formula & symmetry & system & observed & theory & volume [Å^3/atom] \\
\hline
Bi2GeTeO8 & #82 & - & - & r²SCAN & 13.1 \\
Sr3FeSb2O9 & #12 & - & - & r2SCAN+U & 13.0 \\
CaRu2O4 & #62 & - & - & r²SCAN & 10.9 \\
MgNb2O6 (magnesium niobate) & #146 & - & MgNb2O6 (Pbcn): volume 11.31 Å³/atom (diffraction) & r²SCAN & 12.2 \\
IrSbSe & #29 & - & - & r²SCAN & 20.1 \\
NiCu & #12 & - & - & r²SCAN & 10.9 \\
Au3Pd & #25 & - & - & GGA-PBEsol & 16.4 \\
InSnP & #216 & - & - & r²SCAN & 27.3 \\
ordered Ge0.6Si0.4 & #166 & - & - & Tersoff (force field) & 21.5 \\
Ca4PuH10 & #166 & - & - & r²SCAN & 13.1 \\
Sr3Zn2Ga4 & #187 & - & - & r²SCAN & 25.7 \\
MoN2 & P63/mmc & at 5 GPa & - & r²SCAN & 9.3 \\
GdNi2As2 & I4/mmm & - & - & r²SCAN & 16.1 \\
ordered Si1.5Sn0.5C & #156 & at 8 GPa & - & CHGNet 0.3.0 (machine-learned potential) & 14.3 \\
CuCdVO4 & #63 & - & volume 12.72 Å³/atom (diffraction) & r²SCAN & 12.5 \\
In3GaAs2Sb2 & #8 & - & - & LDA & 29.0 \\